DFT results

| crystal | space group | theory | result | lab value |
|---|---|---|---|---|
| VGaO₄ | Pnc2 | r2SCAN shifted to the HSE06 gap | static index of refraction (electronic only) 2.44; high-frequency dielectric constant 5.97; real part of the complex refractive index at 589 nm 2.59; optical anisotropy Δn in the long-wavelength limit 0.269; birefringence at 589 nm 0.337; Abbe coefficient 12 | - |
| SbP4O12 | P-1 | r2SCAN shifted to the HSE06 gap | static index of refraction (electronic only) 1.66; high-frequency dielectric constant 2.76; real part of the complex refractive index at 589 nm 1.69; optical anisotropy Δn in the long-wavelength limit 0.052; birefringence at 589 nm 0.062; Abbe coefficient 33 | - |
| demicheleite-(Br) (BiSBr) | Pnma | r2SCAN+rVV10 shifted to the HSE06 gap | static index of refraction (electronic only) 2.80; high-frequency dielectric constant 7.82; real part of the complex refractive index at 589 nm 3.06; optical anisotropy Δn in the long-wavelength limit 0.248; birefringence at 589 nm 0.320; Abbe coefficient 8.2 | - |
| AlPbAtO₆ | P312 | r2SCAN shifted to the HSE06 gap | static index of refraction (electronic only) 2.27; high-frequency dielectric constant 5.14; real part of the complex refractive index at 589 nm 2.61; optical anisotropy Δn in the long-wavelength limit 0.018; birefringence at 589 nm 0.282; energy at which direct absorption first reaches 1 per micrometre 1.60 eV | - |
| V₃FeMg₂O₁₁ | P1̄ | r2SCAN+U shifted to the HSE06 gap | static index of refraction (electronic only) 2.08; high-frequency dielectric constant 4.34; real part of the complex refractive index at 589 nm 2.16; optical anisotropy Δn in the long-wavelength limit 0.063; birefringence at 589 nm 0.072; Abbe coefficient 18 | - |
| EuSc2Se4 | Pnma | r2SCAN shifted to the HSE06 gap | static index of refraction (electronic only) 2.78; high-frequency dielectric constant 7.75; real part of the complex refractive index at 589 nm 2.86; optical anisotropy Δn in the long-wavelength limit 0.192; birefringence at 589 nm 0.343; energy at which direct absorption first reaches 1 per micrometre 1.48 eV | - |
| Ba₃P₃O₁₀Br | P2₁2₁2₁ | r2SCAN shifted to the HSE06 gap | static index of refraction (electronic only) 1.68; high-frequency dielectric constant 2.83; real part of the complex refractive index at 589 nm 1.70; optical anisotropy Δn in the long-wavelength limit 0.021; birefringence at 589 nm 0.022; Abbe coefficient 60 | - |
| CrAl₂La₃O₉ | P3̄m1 | r2SCAN+U shifted to the HSE06 gap | static index of refraction (electronic only) 2.10; high-frequency dielectric constant 4.40; real part of the complex refractive index at 589 nm 2.14; optical anisotropy Δn in the long-wavelength limit 0.001; birefringence at 589 nm 0.002; Abbe coefficient 38 | - |
| PdNa₂Se₂ | Cmc2₁ | r2SCAN shifted to the HSE06 gap | static index of refraction (electronic only) 2.65; high-frequency dielectric constant 7.03; real part of the complex refractive index at 589 nm 3.42; optical anisotropy Δn in the long-wavelength limit 0.706; birefringence at 589 nm 1.208; energy at which direct absorption first reaches 1 per micrometre 2.11 eV | - |
| Ba₂SiS₄ | P2₁/c | r2SCAN+rVV10 shifted to the HSE06 gap | static index of refraction (electronic only) 2.17; high-frequency dielectric constant 4.71; real part of the complex refractive index at 589 nm 2.25; optical anisotropy Δn in the long-wavelength limit 0.023; birefringence at 589 nm 0.024; Abbe coefficient 22 | - |
| CoFrCl₃ | P6₃/mmc | r2SCAN+U+rVV10 shifted to the HSE06 gap | static index of refraction (electronic only) 1.77; high-frequency dielectric constant 3.13; real part of the complex refractive index at 589 nm 1.79; optical anisotropy Δn in the long-wavelength limit 0.025; birefringence at 589 nm 0.027; Abbe coefficient 43 | - |
| KTlIn2Te4 | I422 | r2SCAN shifted to the HSE06 gap+SOC | static index of refraction (electronic only) 3.04; high-frequency dielectric constant 9.21; real part of the complex refractive index at 589 nm 3.82; optical anisotropy Δn in the long-wavelength limit 0.225; birefringence at 589 nm 0.332; energy at which direct absorption first reaches 1 per micrometre 1.83 eV | - |
| NiCo2O4 | Imma | r2SCAN+U shifted to the HSE06 gap | static index of refraction (electronic only) 2.39; high-frequency dielectric constant 5.73; real part of the complex refractive index at 589 nm 2.53; optical anisotropy Δn in the long-wavelength limit 0.057; birefringence at 589 nm 0.078; Abbe coefficient 14 | - |
| BeFrF₃ | Pnma | r2SCAN shifted to the HSE06 gap | static index of refraction (electronic only) 1.45; high-frequency dielectric constant 2.11; real part of the complex refractive index at 589 nm 1.46; optical anisotropy Δn in the long-wavelength limit 0.010; birefringence at 589 nm 0.011; Abbe coefficient 93 | - |
| BaZn₃B₂O₆F₂ | P3̄ | r2SCAN shifted to the HSE06 gap | static index of refraction (electronic only) 1.71; high-frequency dielectric constant 2.91; real part of the complex refractive index at 589 nm 1.72; optical anisotropy Δn in the long-wavelength limit 0.053; birefringence at 589 nm 0.056; Abbe coefficient 66 | - |
| Co₂Fe₃VP₆O₂₄ | P1 | r2SCAN+U shifted to the HSE06 gap | static index of refraction (electronic only) 1.95; high-frequency dielectric constant 3.82; real part of the complex refractive index at 589 nm 2.16; optical anisotropy Δn in the long-wavelength limit 0.013; birefringence at 589 nm 0.106; energy at which direct absorption first reaches 1 per micrometre 2.28 eV | - |
| CaLaMgAl₂Si₃O₁₃H | P2₁/m | r2SCAN shifted to the HSE06 gap | static index of refraction (electronic only) 1.69; high-frequency dielectric constant 2.85; real part of the complex refractive index at 589 nm 1.70; optical anisotropy Δn in the long-wavelength limit 0.018; birefringence at 589 nm 0.019; Abbe coefficient 78 | - |
| BiCa₂Ba₂SbO | I4mm | r2SCAN shifted to the HSE06 gap+SOC | static index of refraction (electronic only) 3.04; high-frequency dielectric constant 9.22; real part of the complex refractive index at 589 nm 3.40; optical anisotropy Δn in the long-wavelength limit 0.389; birefringence at 589 nm 0.119; energy at which direct absorption first reaches 1 per micrometre 0.49 eV | - |
| P₄ON₆ | Pc | r2SCAN shifted to the HSE06 gap | static index of refraction (electronic only) 1.82; high-frequency dielectric constant 3.32; real part of the complex refractive index at 589 nm 1.85; optical anisotropy Δn in the long-wavelength limit 0.092; birefringence at 589 nm 0.097; Abbe coefficient 47 | - |
| MgLaON | Pmc2₁ | r2SCAN shifted to the HSE06 gap | static index of refraction (electronic only) 2.22; high-frequency dielectric constant 4.91; real part of the complex refractive index at 589 nm 2.37; optical anisotropy Δn in the long-wavelength limit 0.057; birefringence at 589 nm 0.084; energy at which direct absorption first reaches 1 per micrometre 2.34 eV | - |
| GaBaNaS₃ | Pnma | r2SCAN shifted to the HSE06 gap | static index of refraction (electronic only) 2.11; high-frequency dielectric constant 4.47; real part of the complex refractive index at 589 nm 2.19; optical anisotropy Δn in the long-wavelength limit 0.054; birefringence at 589 nm 0.063; Abbe coefficient 20 | - |
| ScI₃O₉ | R3̄ | r2SCAN+rVV10 shifted to the HSE06 gap | static index of refraction (electronic only) 2.03; high-frequency dielectric constant 4.10; real part of the complex refractive index at 589 nm 2.08; optical anisotropy Δn in the long-wavelength limit 0.081; birefringence at 589 nm 0.090; Abbe coefficient 28 | ScI3O9 (P63): size of the birefringence = 0.219 (at 546 nm) |
| CuMgTiP₃O₁₂ | R3c | r2SCAN shifted to the HSE06 gap | static index of refraction (electronic only) 2.01; high-frequency dielectric constant 4.03; real part of the complex refractive index at 589 nm 2.32; optical anisotropy Δn in the long-wavelength limit 0.004; birefringence at 589 nm 0.009; energy at which direct absorption first reaches 1 per micrometre 2.42 eV | - |
| In2S3 | Cm | r2SCAN+rVV10 shifted to the HSE06 gap | static index of refraction (electronic only) 2.65; high-frequency dielectric constant 7.02; real part of the complex refractive index at 589 nm 2.91; optical anisotropy Δn in the long-wavelength limit 0.037; birefringence at 589 nm 0.181; energy at which direct absorption first reaches 1 per micrometre 2.33 eV | In2S3 (I41/amd): electronic permittivity = 6.5; In2S3 (γ, P-3m1): refractive index = 3.06 (300 K, As-doped) |
| MgNa₂SiSe₄ | I4̄ | r2SCAN+rVV10 shifted to the HSE06 gap | static index of refraction (electronic only) 2.14; high-frequency dielectric constant 4.59; real part of the complex refractive index at 589 nm 2.24; optical anisotropy Δn in the long-wavelength limit 0.061; birefringence at 589 nm 0.064; Abbe coefficient 16 | - |
| InScMgSe₃ | Cmcm | r2SCAN+rVV10 shifted to the HSE06 gap | static index of refraction (electronic only) 2.86; high-frequency dielectric constant 8.17; real part of the complex refractive index at 589 nm 3.29; optical anisotropy Δn in the long-wavelength limit 0.063; birefringence at 589 nm 0.150; energy at which direct absorption first reaches 1 per micrometre 2.45 eV | - |
| Sn₂Sr₃ | P4₃2₁2 | r2SCAN shifted to the HSE06 gap | static index of refraction (electronic only) 4.29; high-frequency dielectric constant 18.4; real part of the complex refractive index at 589 nm 3.22; optical anisotropy Δn in the long-wavelength limit 0.041; birefringence at 589 nm 0.496; energy at which direct absorption first reaches 1 per micrometre 0.84 eV | - |
| PbFr₂Br₂Cl₂ | I4/mmm | r2SCAN+rVV10 shifted to the HSE06 gap | static index of refraction (electronic only) 1.85; high-frequency dielectric constant 3.44; real part of the complex refractive index at 589 nm 1.92; optical anisotropy Δn in the long-wavelength limit 0.023; birefringence at 589 nm 0.012; Abbe coefficient 15 | - |
| Tl3La2BiSe6 | C2/m | r2SCAN+rVV10 shifted to the HSE06 gap | static index of refraction (electronic only) 3.01; high-frequency dielectric constant 9.07; real part of the complex refractive index at 589 nm 3.57; optical anisotropy Δn in the long-wavelength limit 0.025; birefringence at 589 nm 0.121; energy at which direct absorption first reaches 1 per micrometre 2.30 eV | - |
| RbLi2CeBr6 | R-3 | r2SCAN+U shifted to the HSE06 gap | static index of refraction (electronic only) 1.59; high-frequency dielectric constant 2.54; real part of the complex refractive index at 589 nm 1.61; optical anisotropy Δn in the long-wavelength limit 0.020; birefringence at 589 nm 0.022; Abbe coefficient 51 | - |
| Na3Nd2DySe6 | C2/m | r2SCAN+rVV10 shifted to the HSE06 gap | static index of refraction (electronic only) 2.39; high-frequency dielectric constant 5.70; real part of the complex refractive index at 589 nm 2.56; optical anisotropy Δn in the long-wavelength limit 0.138; birefringence at 589 nm 0.187; energy at which direct absorption first reaches 1 per micrometre 3.36 eV | - |
| AuN₅O₁₄ | P2₁/c | r2SCAN+rVV10 shifted to the HSE06 gap | static index of refraction (electronic only) 1.83; high-frequency dielectric constant 3.36; real part of the complex refractive index at 589 nm 1.89; optical anisotropy Δn in the long-wavelength limit 0.106; birefringence at 589 nm 0.137; Abbe coefficient 17 | - |